Crystal; Space group; Case; Method; Result; measured
orthorhombic Be2Te7Cl6; Pnnm, no. 58; interstitial H, in the growth that favours it most; r2SCAN+rVV10 with HSE06 band edges; "formation energy with Fermi level at valence band top (charge +1) 0.40 eV; formation energy with Fermi level at valence band top (charge 0) 1.38 eV; formation energy with Fermi level at valence band top (charge -1) 2.49 eV"; -
rhombohedral CrI3; -; -; r2SCAN+U+rVV10; "mean Bader basin volume (Cr) 11.6 Å³; mean Bader basin volume (I) 41.9 Å³"; -
orthorhombic CuSbTe2; Pnma, no. 62; -; r2SCAN+rVV10 shifted to the HSE06 gap; "calculated onset above band gap 0.32 eV; onset of direct absorption at 10 per μm 1.30 eV; direct absorption at 589 nm 56 per μm; efficiency of an ideal solar cell 0.5 μm thick by direct absorption 19.6 %"; -
monoclinic MgF2·2H2O; C2/m, no. 12; -; r2SCAN+rVV10; "field gradient Vzz (F) -2.08 ×10²¹ V/m²; field gradient's asymmetry (F) 0.83"; -
monoclinic In4HgSeTeS; Pm, no. 6; 2 + 2 superlattice; PET-MAD-S 1.6 (machine-learned potential); volume 26.6 Å³ per atom; -
rhombohedral MgSn2; R32, no. 155; -; N12; volume 24.2 Å³ per atom; -
rhombohedral Rh3AgIn4; R-3m, no. 166; -; DFT (r2SCAN); "plasma frequency 4.35 eV; rms Fermi velocity 6.36 ×10⁵ m/s; resistivity times mean free path 17.4 ×10⁻¹⁶ Ω m²; lowest plasma frequency 2.81 eV; highest plasma frequency 4.94 eV; resistivity times mean free path along best axis 13.7 ×10⁻¹⁶ Ω m²"; -
orthorhombic Rb2ZrSe3; Cmcm, no. 63; -; r2SCAN+rVV10; "mean Bader charge (Rb) 0.82 e; mean Bader charge (Zr) 1.97 e; mean Bader charge (Se) -1.20 e"; -
Y2Ru2In; Immm; -; DFT (r2SCAN); "colour CIELAB (L*) 78; colour CIELAB (a*) 0.00; colour CIELAB (b*) 1; colour CIELAB (C*) 1"; -
cubic Ca12Cu6Ga; Im-3, no. 204; -; DFT (r2SCAN); "quadrupole coupling size (Cu) 17.2 MHz; highest NQR line (Cu) 8.61 MHz; field gradient Vzz (Ga) 0.00 ×10²¹ V/m²"; -
C15 NbCr2; Fd-3m, no. 227; -; r2SCAN+rVV10; bulk modulus 248 GPa; bulk modulus = 229.4 GPa (experiment quoted from Chu et al. 1995)
tungsten carbide-type TaN (10−10) covered by Cu (111); -; -; r2SCAN+rVV10; "work of separation 2.10 J/m²; work of adhesion (at most twice the metal's surface energy) 2.10 J/m²; contact angle 82.2 degrees; spacing 1.91 Å"; -